r2SCAN+rVV10 predicts that Rb2MgGeBr6 [Fm-3m] has a volume of 31 Å³/atom.
r2SCAN gives La28CoPd11 [Cm] a volume of 31 Å³/atom.
OFR2 predicts that AuAg6 [R-3m] (at 7.5 GPa) has a volume of 16 Å³/atom.
r2SCAN predicts that a statistically disordered mixed crystal of Ta2B0.75Co0.25 [I4/mcm] has a volume of 14 Å³/atom.
PBEsol gives Au3Al5 [Pmmm] a volume of 16 Å³/atom.
When TiIr3 (Pm-3m) at ambient pressure is measured, the volume is 14.36 Å³/atom (diffraction). r2SCAN predicts that L12 TiIr3 [Pm-3m] (at 6 GPa) has a volume of 14 Å³/atom.
r2SCAN predicts that NaCmNb4O12 [I4/mmm] has a volume of 13 Å³/atom.
r2SCAN predicts that Sr4Ir2O9 [P321] has a volume of 15 Å³/atom.